Computed values

FeGaCl6 in No. 8 by HSE06 → calculated direct band gap 3.37 eV
TlInAl2Cl8 in No. 148 by HSE06 → calculated direct band gap 5.20 eV, calculated band gap with SOC 4.76 eV, calculated minimum direct band gap with spin-orbit coupling 4.78 eV
matlockite-type barium chloride fluoride by GW (G0W0@r2SCAN) → calculated direct band gap 8.62 eV, quasiparticle weight at the valence band maximum 0.81, QP renormalization factor Z_CBM 0.87, calculated band gap with SOC 8.58 eV, calculated minimum direct band gap with spin-orbit coupling 8.58 eV
C2H2CdIN3S in No. 60 by HSE06 → calculated direct band gap 4.46 eV, calculated band gap with SOC 4.35 eV, calculated minimum direct band gap with spin-orbit coupling 4.35 eV
Li2Cd3(SeO3)4 in No. 2 by HSE06 → calculated direct band gap 5.23 eV, calculated band gap with SOC 5.03 eV [measured: band gap = 4.88 eV (powder, UV-vis diffuse reflectance)]
Rb3Ac3PuS8 in No. 166 by HSE06 → calculated direct band gap 2.10 eV
Sr2CoMoO6 in No. 12 by GW (G0W0@r2SCAN) → calculated direct band gap 1.44 eV, calculated band gap with SOC 1.23 eV, quasiparticle weight at the valence band maximum 0.60, QP renormalization factor Z_CBM 0.67
C14H14N4S4 in No. 15 by HSE06 → calculated direct band gap 4.25 eV, calculated band gap with SOC 4.25 eV
B4 zinc oxide, geometry optimized with r2SCAN by PBE0 → calculated direct band gap 3.21 eV [measured: band gap = 3.4 eV]
RbSiHSe3 in No. 12 by r2SCAN+rVV10 → calculated direct band gap 2.18 eV
Mg3Al2N4 in P-3m1 by HSE06 → calculated direct band gap 2.93 eV, density 3.06 g/cm3, energy relative to competing phases 185 meV/atom [measured: Mg3Al2N4 (hexagonal): density = 3.05 g/cm³]
CsPbI2Br in No. 62 by HSE06+D3 → calculated direct band gap 2.37 eV
Gd3YO6 in No. 148 by HSE06 → calculated direct band gap 5.52 eV
Rb2HgF4 in No. 139 by HSE06 → calculated direct band gap 5.23 eV, calculated band gap with SOC 3.50 eV, calculated minimum direct band gap with spin-orbit coupling 5.11 eV
YCrUO6 in P-31c by HSE06 → calculated direct band gap 3.27 eV, calculated band gap with SOC 3.09 eV
gadolinium dioxymonocyanamide (Gd2O2(CN2)) in No. 194 by HSE06 → calculated direct band gap 5.09 eV
Li2BeSiSe4 in I-4 by HSE06 → calculated direct band gap 3.58 eV, calculated band gap with SOC 3.51 eV
La2GeRuO8 in C2 by HSE06 → calculated direct band gap 2.05 eV
HgSiAsH in No. 156 by r2SCAN+rVV10 → calculated direct band gap 2.16 eV, calculated band gap with SOC 1.65 eV
Sr2ScTaO6 in No. 225 by HSE06 → calculated direct band gap 4.78 eV, calculated band gap with SOC 4.71 eV, calculated minimum direct band gap with spin-orbit coupling 4.71 eV
NaAg2NiCl6 in No. 1 by HSE06 → calculated direct band gap 0.72 eV
Cd4TeSe2S in No. 121 by HSE06 → calculated direct band gap 1.56 eV, calculated band gap with SOC 1.42 eV, calculated minimum direct band gap with spin-orbit coupling 1.42 eV
AlNbMoO7 in No. 8, without spin polarization by r2SCAN+rVV10 → calculated direct band gap 0.84 eV
β-LFP by HSE06 → calculated direct band gap 4.27 eV